Lu2Cr2O7 (I4_1/a) | r²SCAN+U | largest atomic moment: 1.75 μB | magnetisation: 0.39 T | lead of parallel spins over the best other order: 26 meV per magnetic atom
Ba10Te8I9Cl3 (P4) | r²SCAN+rVV10 | formation energy: -1.93 eV/atom
HgAl2S4 (I-4) | DFT-PBEsol (remark: without LO-TO splitting) | highest zone-center phonon frequency: 450 cm-1
RbHgGeF6 (P-1) | DD-RSH-CAM with spin-orbit coupling | calculated band gap: 8.18 eV
U3Mn2FeGe3 (Imm2) | DFT (r2SCAN) | calculated band gap: 0.00 eV
TiNb2CN2 (P-6m2) | DFT-PBE | formation energy: -0.94 eV/atom
Sr2CrRuO6 (P63mc) | DFT (r2SCAN) | density: 5.73 g/cm³ | energy above competing phases: 31 meV/atom | cohesive energy: 5.44 eV/atom
monoclinic BiScO3 | hybrid DFT (HSE06) | static dielectric constant: 30.0
MnFeCl6 (P1) | r²SCAN+U+rVV10 (remark: the magnetic order is undecided) | net magnetic moment: 0.00 μB/atom
AuGa2 (Fm-3m) | DFT-PBE | volume: 20.0 Å³/atom; vs measured: volume 18.57 Å³/atom (diffraction)
CsBaP (P4/nmm), element: Ba | r²SCAN+rVV10, harmonic | frequency of the lowest optical phonon at the zone's centre by r2SCAN with dispersion forces (negative if imaginary): 26 cm⁻¹ | highest phonon at Γ without the LO shift by r2SCAN: 207 cm⁻¹ | lowest phonon among the waves that double the cell (negative if imaginary) by r2SCAN: -5 cm⁻¹ | top of the phonon spectrum by r2SCAN: 232 cm⁻¹
Ni6SiSe2 (I4mm) | DFT (r2SCAN) | calculated band gap: 0.00 eV
TaBr2Cl3 (Pmmn) | rev-vdW-DF2 | formation energy: -1.22 eV/atom
RbMgNbO4 (P2_1/m) | r²SCAN+rVV10 | net magnetic moment: 0.00 μB/atom
ScTc3C (Pm-3m), (211) surface | DFT-PBEsol | surface energy: 2.61 J/m2
HfTi2N3 (P-3m1) | DFT-PBEsol | density: 8.724 g/cm³ | mean distance to the nearest neighbour: 2.143 Å | lattice constant a: 3.059 Å | lattice constant c: 7.429 Å | mean distance from the Ti site to its 6 nearest neighbours: 2.133 Å
Ba2LaAg5S6 (C2/m) | hybrid DFT (HSE06) | calculated band gap: 2.25 eV
K2Li2TeS (Imma) | DFT-PBEsol | transverse speed of sound in a polycrystal: 2.236 km/s | elastic Debye temperature: 251.3 K
KNaCl2 (R-3m) | r²SCAN with spin-orbit coupling | valley splitting of the valence edge in r2SCAN: 0.000 meV
CaPd2Si2 (I4/mmm), on the lattice of SrPd2Si2 | DFT-PBEsol | mean distance to the nearest neighbour: 2.631 Å | mean distance from the Ca site to its 16 nearest neighbours: 3.269 Å
Na4CuMn5O10 (C2/m) | DFT (r2SCAN) | density: 4.51 g/cm³ | energy above competing phases: 50 meV/atom | cohesive energy: 4.55 eV/atom
AlBN2 (P-4m2), -2% biaxial strain in the (110) plane | optB88-vdW | mean electron effective mass: 0.43 m_e
NbOBr2 (Cm), gap: HSE06, wavelength: 589, thickness: 500 | an independent-particle absorption spectrum (r²SCAN, shifted to HSE06's gap) | calculated height of the onset of absorption above the band gap: 0.76 eV | spread of the onset of absorption between polarisations: 0.26 eV | absorption coefficient at 589 nm: 0.44 per μm | limiting solar efficiency of a film 500 nm thick: 11.6 %
Hf2CN (R-3m), Zr-for-Hf substitution (Zr_Hf) (next to 3 C and 3 N), under -0.5% of biaxial strain in the (0001) plane ({111} on the underlying cubic axes), 1 in 16 | DFT-PBE | density of states within about 0.4 eV of the Fermi level: 0.238 states/eV per atom
Mg2Ir5B2As (P4/mbm) | a learned potential, quasi-harmonic to first order, on a structure that the potential relaxed and DFT didn't | mean linear thermal expansion at 300 K by a learned potential: 8.7 10⁻⁶/K | mean linear thermal expansion from 300 to 1000 K by a learned potential: 9.4 10⁻⁶/K | mean Grüneisen parameter at 300 K by a learned potential: 2.13 | thermal pressure coefficient at 300 K by a learned potential: 5.95 MPa/K | thermal expansion along a at 300 K by a learned potential: 4.9 10⁻⁶/K | thermal expansion along b at 300 K by a learned potential: 4.9 10⁻⁶/K
vacancy-ordered double perovskite Cs2WCl6 | DFT-PBEsol | lowest optical phonon at the zone centre (negative if imaginary): 50.36 cm⁻¹
Sn3S13 (Cm) | a learned potential, on a structure that the potential relaxed and DFT didn't | volume by a learned potential, on a structure that it relaxed and DFT didn't: 23.87 Å³ per atom | formation energy by a learned potential, on a structure that it relaxed and DFT didn't: -0.261 eV per atom | energy above rivals by a learned potential, on a structure that it relaxed and DFT didn't: 32 meV per atom
Li2AgAsSe4 (I-4) | hybrid DFT (HSE06) | calculated least direct gap: 1.96 eV
MnCrN2 (P4/mmm) | DFT (r2SCAN) | net magnetic moment: 0.00 μB/atom
AlB2-type ZrB2 (P6/mmm), +1.6% uniaxial strain along [11-20] | PET-MAD-S 1.6 (machine-learned potential) | volume: 10.4 Å³/atom; vs measured: unstrained ZrB2 (P6/mmm): volume 10.18 Å³/atom (diffraction)
ScGaN2 (P3m1), on the lattice of ScAlN2 | DFT-PBE | static dielectric constant: 12.5
CdGeN2 (Pca2_1) | an optimally tuned hybrid (PBE-based, with a spin-orbit correction) | calculated excess of the least direct gap over the band gap, by the optimally tuned hybrid: 0.02 eV